First-principles data

optB88-vdW run on graphite (C) (space group P63/mmc), +2.4% biaxial strain in the (0001) plane finished: cell volume per atom = 9.3 A^3/atom [measured: unstrained C (P63/mmc): volume = 8.82 Å³/atom (diffraction)]
PBEsol run on LaRh2Si2 (space group I4/mmm, #139) finished: ΔHf = -1.11 eV per atom
HSE06 run on Lu2MgS4 (space group Pnma, #62) finished: ΔHf = -2.04 eV per atom
r2SCAN run on Li2PdF6 (space group P-31m, #162) finished: average surface energy γ_avg of the Wulff particle = 0.40 J m⁻², dominant facet family's share of the equilibrium crystal shape (ECS) area = 47 %, flatness of the Wulff construction = 1, elongation of the equilibrium morphology = 1.14, equilibrium morphology sphericity = 0.93, formation energy of a 5 nm nanoparticle = -2.244 eV per atom
r2SCANh run on Mg3Cd2Te5 (space group C2, #5) finished: calculated Eg (direct) = 2.78 eV, calculated density = 4.55 g/cm³, energy relative to the most stable decomposition products = 2 meV atom⁻¹
r2SCAN run on BaPd2Zn (space group R-3m) finished: cell volume per atom = 20.4 A^3/atom
r2SCAN+rVV10 run on rhombohedral chromic sulfide finished: conduction-band density of states effective mass = 1.17 m0, electron effective mass in the lightest direction = 0.60 m0, m*e along the heaviest axis = 1.63 m0, CB to CB+1 separation ΔE at the CBM k-point = 0.00 eV, hole density-of-states effective mass = 1.09 m0, lowest hole effective mass in any crystal direction = 1.00 m0
r2SCAN run on VWC2 (space group P63/mmc, #194) finished: calculated density = 10.78 g/cm³, cohesive energy Ec = 7.19 eV per atom, DOS at the Fermi level = 0.21 per eV per atom
r2SCAN+rVV10 run on Ta2Si2CN4 (space group P-6m2, #187) finished: calculated density = 7.92 g/cm³, cohesive energy Ec = 6.91 eV per atom
isotropic Eliashberg theory in PBEsol run on D019 Ti3Ga (space group P63/mmc, #194) finished: superconducting transition temperature from isotropic Eliashberg theory = 0.0 K
a learned potential, which relaxed it where DFT didn't run on ZnScTe (space group P4/nmm, #129) finished: volume V from ML-potential-only geometry optimization = 22.15 A^3/atom, formation energy of the structure optimised solely with a machine-learnt potential = -0.709 eV per atom, ML-predicted energy above hull at the ML-relaxed geometry = 228 meV atom⁻¹
revTPSS run on CdGeS2 (space group I4/mcm, #140), +3.6% isotropic strain within the (001) plane (remark: doubtful: it includes the strain energy of another functional's geometry) finished: total energy per atom referenced to zero strain = 0.611 meV atom⁻¹
HSE06 run on RbAu3S2 (space group P-3m1) finished: calculated band gap Eg = 2.35 eV
r2SCAN+rVV10 run on Ra2MnO4 (space group Imm2) finished: largest atomic magnetic moment = 2.40 μB, spontaneous magnetization = 0.00 T, ferromagnetic stabilization energy relative to the lowest competing magnetic order = -12 meV per magnetic atom
vdW-DF-cx run on Ca3NTl (space group Pm-3m) finished: cell volume per atom = 23.3 A^3/atom
PBEsol0 run on PbSi3O8 (space group Immm, #71) finished: calculated band gap Eg = 4.53 eV